Calculated properties

Formula  Symmetry  System  observed  Functional  Result
TaTe₂Br₂  C2/m  arsenic substitutional on tellurium (AsTe) (4-fold site), 1 in 16  -  r²SCAN+D3(BJ)  calculated widest gap near the Fermi level 0.286 eV; calculated gap between filled and empty levels 0.000 eV
akimotoite (magnesium metasilicate)  R3̄  -  bulk modulus 212 GPa (ilmenite, adiabatic)  r²SCAN+D3  bulk modulus 218 GPa
bismuth oxyselenide (Bi₂O₂Se)  I4/mmm  -  electronic permittivity 13.3 (single crystal, in the basal plane, infrared reflectivity fit)  r2SCAN  electronic permittivity by r2SCAN 10.95
NiRh₂Te₄  Fd3̄m  -  -  r2SCAN  shear modulus 36.8 GPa; Young's modulus 97.9 GPa; Poisson ratio 0.33; density 8.06 g/cm³; hydrostatic bulk modulus 96.2 GPa; universal anisotropy index 0.21